Computed values

compound; space group; system; method; remark; result; measured
C2NbTi; P4/mmm; -; PET-OMAD-S (machine-learned potential); -; "polycrystalline shear modulus in the Voigt-Reuss-Hill approximation 159.4 GPa; E_Hill 396.1 GPa; elastic stiffness c11 464.5 GPa; elastic stiffness c12 194.2 GPa; elastic stiffness c13 106.2 GPa; elastic stiffness c33 564.3 GPa"; -
BaF5Ni; P4/mmm; -; r2SCAN+U; -; "largest local moment 0.89 μ_B; saturation magnetic polarisation Js 0.00 T; lowest energy among non-FM spin configurations, referenced to FM -84 meV per magnetic atom"; -
Ag3SbSe3; R3c; -; hybrid DFT (HSE06); -; calculated E_gap 1.11 eV; -
Li2Sb; P-62m; wavelength: 555, thickness: 10; PBEsol, for the best-conducting or the mean polarisation; -; interband onset energy (interband ε₂ = 1, best-conducting or average polarisation) 0.91 eV; -
rock-salt zirconium mononitride; -; -; DFT (PBEsol); without LO-TO splitting; highest-frequency Γ mode without LO–TO splitting 501 cm^-1; -
rock-salt cadmium(II) sulfide; Fm-3m; -; DFT (r2SCAN); -; mean atomic volume 20.4 Å³/atom; CdS (F-43m): volume = 24.81 Å³/atom (diffraction)
AuCdSb; F-43m; -; r2SCAN, from the optical spectrum; -; plasma frequency of the conduction electrons 4.72 eV; -
AlBCo; Cmcm; -; DFT (r2SCAN); -; "theoretical density 5.32 g/cm^3; signed distance to the hull of all other phases (positive above) 185 meV per atom; E_coh 5.01 eV/atom; density of states at the Fermi energy 0.35 per eV per atom"; -
Al3LuO6; R3; -; DFT (r2SCAN); -; "theoretical density 6.14 g/cm^3; signed distance to the hull of all other phases (positive above) 112 meV per atom; E_coh 6.58 eV/atom"; -
rhombohedral barium titanium oxide; -; -; G₀W₀@r2SCAN; -; "minimum direct G0W0 band gap (r2SCAN starting point) 4.64 eV; r2SCAN-based G0W0 direct–fundamental gap difference 0.40 eV"; BaTiO3 (P4mm): smallest direct gap = 3.05 eV (298 K, optical absorption)
AsClHg2; Pmma; -; DFT (r2SCAN); -; electronic contribution to the dielectric constant from r2SCAN 8.11; -
CHfMoP; P3m1; -; DFT (r2SCAN); -; "density of states N(E) averaged over approximately EF ± 0.2 eV 0.450 states/eV per atom; Fermi velocity averaged over the Fermi surface 3.177 10⁵ m/s"; -
CoO; C2221; -; r2SCAN+U; -; theoretical density 6.42 g/cm^3; CoO (halite, Fm-3m): density = 6.45 g/cm³ (calculated from molar volume)
Co7Pd; P4/mmm; -; DFT (r2SCAN); -; E_form 0.02 eV/atom; -
BrNZn2; Pna2_1; -; r2SCAN with independent particles and HSE06's gap, at long wavelengths; -; "IPA birefringence Δn(0) in the static limit 0.049; static refractive index in the independent-particle approximation 2.13"; -
Al2Ti; Fm-3m; -; DFT (r2SCAN); -; "density of states N(E) averaged over approximately EF ± 0.2 eV 0.614 states/eV per atom; Fermi velocity averaged over the Fermi surface 4.526 10⁵ m/s"; -